Simulation summary

cubic scandium(III) oxide, missing O atom (v(O)) / DFT-r2SCAN (remark: at or just beyond a band edge in HSE06) / transition level above valence band (-1/-2) 4.87 eV
alpha-quartz germanium oxide (P3_121), substitutional Y on the Ge site paired with a missing O atom (Y(Ge)–v(O)) / PBE0 (remark: the host may rearrange around Y_Ge–v_O(-1)) / transition level above valence band (+1/-1) 4.05 eV
Na2Mn2O3 (P4_32_12) / DFT-HSE06 / electronic permittivity 3.45 / refractive index 1.86 / birefringence 0.008 / reflectance below the gap 0.090 / electronic polarisability 10.1 Å³ per formula unit
CsPuGeS3 (P21/m) / r2SCAN+rVV10 / electron mass (along b) 0.19 m_e / electron mass (at 10° from a) 8.9 m_e / electron mass (at 10° from the normal to the ab plane) 19 m_e
BaCu2V2O8 (P-1) / r2SCAN+U / magnetic moment 0.0 μB/atom
CuBTe2 (I-42d), (110) surface / r2SCAN+rVV10 / surface ionization energy 4.9 eV
Al3SbC3 (R-3m), chemically disordered alloy / DFT-r2SCAN (remark: The cell didn't keep the structure that is given, since its atoms moved up to 1.8 Å from their sites and it was strained by 5%, so its values are those of a distorted form) / volume 13 Å³/atom
PtGaCrO6 (P4_2nm) / DFT-r2SCAN / mean phonon frequency 411 cm-1 / Debye temperature of the mean phonon frequency 788 K / widest phonon gap 45 cm-1 / zero point energy 76.4 meV/atom / isochoric specific heat at 298 K 0.388 J/(g K)
Y3Mg3Pd2Cu (P-62m) / DFT-r2SCAN / field gradient Vzz (Y) 3.25 ×10²¹ V/m² / field gradient's asymmetry (Y) 0.55 / field gradient Vzz (Mg) -0.23 ×10²¹ V/m² / field gradient's asymmetry (Mg) 0.03 / quadrupole coupling size (Mg) 1.09 MHz / highest NQR line (Mg) 0.327 MHz
Nd3TaO7 (Cmcm) / DFT-HSE06 (remark: 4f levels left out) / calculated band gap 5.0 eV
BaAgInTe3 (P2_1/m) / r2SCAN+rVV10 / electrons per atom (filled shells, In 5p) 1.8 / electrons per atom (filled shells, Te 5s) 1.8 / band centre from the valence band top (filled shells, Te 5s) -10.79 eV / electrons per atom (filled shells, Te 5p) 4.8 / band centre from the valence band top (filled shells, Te 5p) -2.17 eV
MnTiTeO6 (P-31c) / r2SCAN+U / formation energy -2.1 eV/atom
AcAg(SeO3)2 (R-3) / r2SCAN shifted to the HSE06 gap / refractive index at long wavelengths 1.87 / electronic permittivity 3.50 / refractive index at 589 nm 1.90 / birefringence at long wavelengths 0.130 / birefringence at 589 nm 0.139 / Abbe number 39
La2AgN (Cmcm) / DFT-r2SCAN / field gradient Vzz (Ag) -12.0 ×10²¹ V/m² / field gradient's asymmetry (Ag) 0.92 / field gradient Vzz (N) -0.44 ×10²¹ V/m² / field gradient's asymmetry (N) 0.14 / quadrupole coupling size (N) 0.218 MHz / highest NQR line (N) 0.171 MHz
Mn2FeGa (P4/mmm) / DFT-PBEsol / magnetic moment 1.4 μB/atom [observed: Mn2FeGa (tetragonal Heusler (D0_22-type), I4/mmm): saturation moment per atom 0.1775 μB (5 K, magnetometry)]
Hf2Pd3Au3 (R32) / DFT-r2SCAN / field gradient's asymmetry (Hf) 0.00 / field gradient Vzz (Pd) -7.57 ×10²¹ V/m² / field gradient's asymmetry (Pd) 0.05
C13H18BrNO (P2_1) / r2SCAN+rVV10 / hole mass (along b) 28 m_e / hole mass (along c) 29 m_e
ordered Hf0.5Zr1.5Cu (P4mm) / DFT-r2SCAN / volume 19 Å³/atom
RhPdP (P4/nmm) / DFT-r2SCAN / shear modulus 60.1 GPa / Young's modulus 162 GPa / Poisson ratio 0.35 / density 9.25 g/cm³ / hydrostatic bulk modulus 179 GPa / universal anisotropy index 1.3
BaCaMgGa (F-43m) / DFT-r2SCAN / nearest neighbours (Ba–Mg) 3.47 Å / nearest neighbours (Ca–Ga) 3.47 Å / nearest neighbours (Ca–Mg) 3.47 Å
ordered Sc0.5Al0.5N (Pmc2_1), native N interstitial (N(i)) / r2SCAN with HSE06 band edges / unpaired electrons (charge +2) 1 / unpaired electrons (charge 0) 1 / unpaired electrons (charge -1) 0.00 / unpaired electrons (charge -3) 0.00
CaFeRuB2 (I-4m2) / r2SCAN with spin–orbit coupling / spin magnetisation 0.32 T
Ge/In0.7Si0.3ON0.43 interface / DFT-r2SCAN (remark: a learned potential made the glass; this method failed its lab check) / insulator density 5.391 g/cm³
AgCuInGaTe4 (I-4) / r2SCAN+rVV10 / shear modulus 20 GPa / Young's modulus 52 GPa